First-principles data

KI(100)/BaTe$_3$(001) heterojunction | r²SCAN+rVV10 with HSE06 band edges | valence band offset of KI with respect to BaTe$_3$ -0.19 eV | conduction band offset of KI with respect to BaTe$_3$ 3.14 eV
orthorhombic GaZnCo (Pmmm, orthorhombic) | r2SCAN meta-GGA | d ln M/d ln V 3.31 | B 110 GPa
Sc2MgRh5B2 (P4/mbm) | r²SCAN, with independent particles | imaginary part of the film's refractive index at 193 nm 2.04 | index of refraction of the film at 193 nm 1.42
HoTiGe (P4/nmm) | r2SCAN meta-GGA | net magnetic moment excluding 4f moments 0.49 μB per formula unit | magnetization μ₀M without 4f moments 0.092 T | degree of spin polarisation at the Fermi energy in per cent (4f moments omitted) -32
tetragonal Al$_5$Ni$_4$Rh (P4/mmm, tetragonal) | DFT (PBEsol) | formation enthalpy -0.75 eV/atom
NaAlSiSe4 (I-4) | SevenNet-l3i5 (machine-learned potential) | elastic stiffness c44 11.55 GPa | isotropic Poisson ratio (VRH) 0.325 | longitudinal wave speed c$_L$ in a polycrystal 3.254 km s⁻¹ | transverse sound velocity v$_t$ of the polycrystalline aggregate 1.659 km s⁻¹ | Debye temperature from elastic constants 181.5 K
orthorhombic Zn$_2$La (Imma, orthorhombic) | r2SCAN meta-GGA | reflectance at 450 nm 64 % | reflectance at 550 nm 62 % | reflectance at 633 nm 59 % | reflectance at 650 nm 58 %
tetragonal Ga$_2$Mn$_6$C (P4/mmm, tetragonal) | r2SCAN meta-GGA | formation enthalpy -0.16 eV/atom
AuSn$_4$(110)/Zr$_3$GeO$_8$(101) stack | r²SCAN+rVV10 (remark: this method failed a lab check: work of separation) | work of separation 0.82 J m-2
rhombohedral AuPt$_2$Ca$_4$ (R$\bar{3}$m, rhombohedral) | r2SCAN meta-GGA (remark: metallic, and in good metals electrons carry most of the heat) | B/G 2.28 | longitudinal speed of sound 3.50 km s⁻¹ | shear-wave speed c$_s$ 1.84 km s⁻¹ | average elastic wave velocity v$_m$ 2.06 km s⁻¹ | Debye temperature (Θ$_D$) 211 K | theoretical minimum κ$_L$ 0.47 W/(m K)
KAu(IO3)4 (C2), O vacancy, site 4c at 0.03 0.43 0.2 | r²SCAN with HSE06 band edges (remark: further charges may be stable) | double donor level (+/2+) above E$_v$ 1.68 eV | double donor level (+/2+) below E$_c$ 2.06 eV | donor level (0/+) above E$_v$ 1.72 eV | donor level (0/+) below E$_c$ 2.01 eV
VN(100)/Cu$_2$HgSiTe$_4$(001) stack | r²SCAN+rVV10 | shortest distance across the interface 1.97 angstrom | dipole-induced potential shift at the interface -0.52 eV
BaSiN$_2$(010)/SiO$_2$(101) (P4$_3$2$_1$2) heterojunction | r²SCAN+rVV10 with HSE06 band edges | valence band offset of BaSiN$_2$ with respect to SiO$_2$ 3.57 eV | conduction band offset of BaSiN$_2$ with respect to SiO$_2$ 0.115 eV
rhombohedral RhBa$_2$TeO$_6$ (R$\bar{3}$m, rhombohedral) | HSE06+SOC | n$_i$ at 900 K 2.5e+16 per cm³
MoCrMn4 (F-43m) | r2SCAN meta-GGA | d ln M/d ln V 1.46 | B 88.3 GPa
orthorhombic Pb$_3$SrS$_4$ (Cmmm, orthorhombic) | r²SCAN+rVV10 | convex hull distance ΔE$_{hull}$ 10 meV/atom | cohesive energy (E$_{coh}$) 4.07 eV/atom | theoretical density 6.55 g/cm^3 | SOC-corrected formation energy -1.028 eV/atom
tetragonal Al$_3$Os$_4$Si (P4/mmm, tetragonal) | r2SCAN meta-GGA (remark: without LO-TO splitting) | highest phonon wavenumber at q = 0 (without LO–TO splitting) 385 cm⁻¹
monoclinic HgLa$_2$O$_4$ (C2/m, monoclinic) | HSE06 hybrid DFT | calculated E$_{gap}$ 3.80 eV
rhombohedral K$_2$B$_2$ZrO$_6$ (R$\bar{3}$m, rhombohedral) | DFT (PBEsol) | calculated E$_g$ (direct) 3.532 eV
BaSr2CuF8 (P-1) | r2SCAN meta-GGA | calculated E$_{gap}$ 2.42 eV
tetragonal NbHgSe$_3$ (P4/nmm, tetragonal) | r²SCAN+rVV10 | maximum on-site magnetic moment 0.22 μ_B | saturation magnetic polarisation J$_s$ 0.00 T | absolute spin polarisation at the Fermi level 0.00 % | ferromagnetic stabilization energy relative to the lowest competing magnetic order -6 meV per magnetic atom
rhombohedral WZr$_2$HfC$_4$ (R$\bar{3}$m, rhombohedral) | r2SCAN meta-GGA | theoretical density 10.15 g/cm^3 | signed distance to the hull of all other phases (positive above) 63 meV/atom | cohesive energy (E$_{coh}$) 7.78 eV/atom | density of states at the Fermi energy 0.24 per eV per atom
Zn$_2$SiO$_4$ phase II, Zn vacancy (V$_{Zn}$) | HSE06 hybrid DFT | double donor level (+/2+) below E$_c$ 4.13 eV
monoclinic SnThTl$_2$S$_4$ (P2/m, monoclinic), 119Sn Mössbauer effect | r²SCAN+rVV10 | Sn isomer shift δ (vs. CaSnO$_3$ or SnO$_2$) 3.94 mm/s | quadrupole splitting ΔE$_Q$ of Sn -0.23 mm/s | principal EFG component V$_{zz}$ at the Sn site 2.70 ×10²¹ V/m² | Sn quadrupolar asymmetry parameter η$_Q$ 0.42
triclinic C$_{18}$H$_{14}$ClP (P$\bar{1}$, triclinic) | r²SCAN+rVV10 | effective mass of electrons 4.30 mₑ
orthorhombic MgCaGe$_2$ (Cmmm, orthorhombic) | r2SCAN meta-GGA | volume 23.1 Å^3/atom
orthorhombic MgY$_2$S$_4$ (Cmc2$_1$, orthorhombic) | r2SCAN meta-GGA | effective hole mass along the crystallographic c axis 0.44 mₑ | effective mass of holes in the b direction 1.3 mₑ | effective mass of holes in the a direction 2.4 mₑ
Cd2Zn3S2Se3 (R3m) | r²SCAN+D4 | calculated E$_{gap}$ 1.26 eV
monoclinic YTeO$_4$F (C2/m, monoclinic) | r2SCAN meta-GGA | principal EFG component V$_{zz}$ at the Y site -5.48 ×10²¹ V/m² | Y quadrupolar asymmetry parameter η$_Q$ 0.75 | principal EFG component V$_{zz}$ at the Te site 7.33 ×10²¹ V/m² | Te quadrupolar asymmetry parameter η$_Q$ 0.95 | principal EFG component V$_{zz}$ at the F site 3.22 ×10²¹ V/m² | F quadrupolar asymmetry parameter η$_Q$ 0.26
rhombohedral InCuTeS (R3m, rhombohedral), hole transport | HSE06+SOC | Seebeck coefficient at 600 K and a carrier concentration of 1e+18 cm⁻³ -30 uV/K | Seebeck coefficient at 600 K and a carrier concentration of 1e+19 cm⁻³ -30 uV/K | Seebeck coefficient at 600 K and a carrier concentration of 1e+20 cm⁻³ -27 uV/K | Seebeck coefficient at 600 K and a carrier concentration of 1e+21 cm⁻³ 39 uV/K
tetragonal Li$_2$NaPSe$_4$ (I$\bar{4}$2m, tetragonal) | r2SCAN meta-GGA | DOS effective mass m$_d$* of the conduction band 0.57 mₑ | CB effective density of states at 300 K 1.1e+19 per cm³ | splitting between the lowest and second-lowest conduction bands 1.86 eV | m$_h$* 1.8 mₑ | valence-band density-of-states effective mass 1.7 mₑ | effective valence band density of states (300 K) 5.6e+19 per cm³
cubic Hf$_3$N$_4$ (I$\bar{4}$3d, cubic) | revPBE | volume 11.1 Å^3/atom [observed: volume 10.75 Å³/atom (diffraction)]